YIrGaAl4 (space group P4/mmm) by DFT-r2SCAN (remark: metallic, and in good metals electrons carry most of the heat) -> bulk-to-shear modulus ratio 1.46, longitudinal speed of sound 5.78 km s⁻¹, transverse acoustic velocity 3.46 km s⁻¹, average elastic wave velocity vm 3.83 km s⁻¹, Debye temperature (ΘD) 435 K, theoretical minimum κL 1.0 W/mK
NaCa₂Fe₂N₃ (space group Cc, monoclinic) by PET-OMat-S (machine-learned potential) -> min. optical phonon freq. at Γ (imag. as negative) 49.92 1/cm
cubic trihafnium tetranitride (space group I4̄3d, cubic) by PET-OMat-S (machine-learned potential) -> cell volume per atom 10.8 Å³/atom; vs experiment: volume = 10.75 Å³/atom (diffraction)
CuPdF₄ (space group P2₁/c, monoclinic) by DFT-r2SCAN -> in-plane hole mass 12 m₀, hole density-of-states effective mass 6.1 m₀, valence band effective density of states Nv at 300 K 3.8e+20 cm^-3, spacing between the uppermost valence band and the next one of like spin 0.00 eV, splitting between the highest spin-up and highest spin-down valence states 0.03 eV
BaMo6Te3S3 (space group P-6) by r2SCAN+rVV10 -> CIE 1976 lightness 71, CIELAB a* -2, b* (CIELAB color) -1, chroma C* 2
C₈H₁₀Mn₃N₈O₁₀ (space group P2₁/c, monoclinic) by r2SCAN+rVV10 -> Mn RMS displacement per axis at 298 K 0.117 Å, C RMS displacement per axis at 298 K 0.106 Å, O RMS displacement per axis at 298 K 0.135 Å, N RMS displacement per axis at 298 K 0.125 Å, H RMS displacement per axis at 298 K 0.213 Å
InBi (space group P4/nmm) by PBEsol + SOC -> electron–phonon coupling constant λ 0.24, proportion of the total e-ph coupling strength λ carried by the three lowest-lying branches 46 %, superconducting Tc 0.00 K, Tc^aniso 0.00 K, electronic specific heat coefficient γ including electron-phonon enhancement 0.87 mJ/(K² mol of formula units), N_↑(EF) + N_↓(EF) 0.15 per eV per atom
Sr₂UN₃ (space group Fddd, orthorhombic) by DFT-r2SCAN -> U 6d electron count per atom (filled states) 1.9, VBM-referenced center of mass of the occupied U 6d partial DOS -3.01 eV, U 5f electron count per atom (filled states) 2.7, VBM-referenced center of mass of the occupied U 5f partial DOS -1.25 eV, N 2p electron count per atom (filled states) 4.2, VBM-referenced center of mass of the occupied N 2p partial DOS -2.32 eV
Sr₃O₂ (space group P4/nmm, tetragonal) by DFT-r2SCAN -> volumetric mass density 4.18 g/cm^3, formation energy ΔEcp relative to the most competing phases 34 meV/atom, cohesive energy 4.56 eV atom⁻¹, electronic density of states at the Fermi level N(EF) 0.04 per eV per atom
ScCd₃AlO₆ (space group R3m, rhombohedral), under an applied pressure of 8 GPa by DFT-HSE06 -> cell volume per atom 12.7 Å³/atom
BaNi4O8 (space group R-3m) by PBEsol+SOC -> mean density of states in a window of roughly ±0.4 eV centred on EF 0.609 states/eV per atom, maximum spin magnetic moment on a single atom 1.069 μ_B, maximum absolute m_orb over all atomic sites 0.081 μ_B
molybdenum sulfoselenide (space group P3̄m1, trigonal), absolute temperature 300 K by r2SCAN+rVV10 -> κ-weighted median phonon group velocity for transport along the most conductive direction 2.9 km s⁻¹, median heat-carrier lifetime in the most thermally conductive direction 30 ps
BaAgTaS4 (space group P21/m) by r2SCAN+rVV10 -> energy above the hull (EAH) 68 meV/atom, cohesive energy 5.00 eV atom⁻¹, volumetric mass density 5.14 g/cm^3, formation energy per atom including spin-orbit coupling -1.276 eV atom⁻¹
potassium bromate (space group R3m, rhombohedral) by DFT-r2SCAN -> minimum bromine–oxygen bond distance d_min 1.66 Å, minimum potassium–oxygen bond distance d_min 2.88 Å
CsFePaO₅ (space group C2/c, monoclinic) by DFT-HSE06 -> maximum absolute site-projected moment within Fe spheres 3.12 μ_B
MgMnCoPt (space group F-43m) by DFT (LDA) -> cell volume per atom 12.9 Å³/atom
ordered Zr₀.₅Ti₀.₅Si (space group Pmn2₁, orthorhombic) by DFT-r2SCAN -> net magnetization 0.00 μB/atom
antifluorite Li2Te (space group Fm-3m) by DFT-r2SCAN -> ΔHf -1.20 eV atom⁻¹; vs experiment: formation enthalpy = -85 kcal/mol (298 K)
NaAgCoBr₄ (space group I4̄, tetragonal) by DFT-HSE06 -> maximum absolute site-projected moment within Co spheres 2.63 μ_B
SrZnMnSe₃ (space group Cmcm, orthorhombic) by DFT-r2SCAN -> maximum spin moment within an atomic sphere 4.48 μ_B, relative energy of the lowest-lying non-altermagnetic spin structure (lowest altermagnet taken as zero) -0.2 meV per magnetic atom
CdI2-type vanadium(II) iodide, uniaxial strain ε = +1.5% along [11̄00] by DD-RSH-CAM -> maximum spin magnetic moment on a single atom 2.855 μ_B
MgNb2S4 (space group Pnnm), (130) surface, ending in S over S and 2 Nb by DFT-r2SCAN -> outward displacement of the outermost S atoms relative to the slab centre 0.00 Å
V₄C₂Si (space group Cmcm, orthorhombic), neutral C-site vacancy, supercell size: 42 atoms, reference: pure elements by DFT-r2SCAN -> ΔEf 1.85 eV
bismuth scandium oxide (space group R3c, rhombohedral), electron carriers by HSE06 + SOC -> Seebeck coefficient (1e+18 cm⁻³ doping, 900 K) -693 μV/K, Seebeck coefficient (1e+19 cm⁻³ doping, 900 K) -495 μV/K, Seebeck coefficient (1e+20 cm⁻³ doping, 900 K) -299 μV/K, Seebeck coefficient (1e+21 cm⁻³ doping, 900 K) -122 μV/K
cubic calcium difluoride, F 1s level by DFT-HSE06 -> electron binding energy with the valence band edge Ev taken as zero 679.07 eV
YZr₂N₃ (space group I4/mmm, tetragonal), interstitial Zn atom by DFT-r2SCAN (remark: with one N atom pushed out of its site) -> intercalation voltage for one added Zn atom -3.33 V, relaxation volume of one Zn interstitial 24.5 Å^3
Ba₂YbAg₅S₆ (space group C2/m, monoclinic) by DFT-r2SCAN -> Yb-projected spin moment magnitude from a calculation with spin-orbit coupling 0.52 μ_B, total spin moment M_spin with spin–orbit coupling (SOC) 0.65 μB per formula unit
Mo₆AlSi (space group Pm3̄, cubic) by DFT-r2SCAN -> calculated band gap 0.00 eV
Ag₂ZnAuF₆ (space group P1̄, triclinic) by DFT-r2SCAN -> Curie–Weiss temperature -9.8 K
Sc₆InS₃ (space group P2₁/m, monoclinic), (102̄) face, S-terminated, with Sc beneath by DFT-r2SCAN -> workfunction 3.77 eV
stringhamite (CaCuSiO₄·H₂O) by DFT-r2SCAN -> energy above the hull (EAH) 3 meV/atom, cohesive energy 5.06 eV atom⁻¹, volumetric mass density 3.38 g/cm^3; vs experiment: density = 3.359 g/cm³ (stringhamite, calculated from unit cell, X-ray)
ordered Mg₀.₈Zn₀.₂Pd (space group P4/mmm, tetragonal) by DFT-r2SCAN -> reflectivity for light of wavelength 450 nm 51 %, reflectivity for light of wavelength 550 nm 61 %, reflectivity for light of wavelength 633 nm 68 %, reflectivity for light of wavelength 650 nm 69 %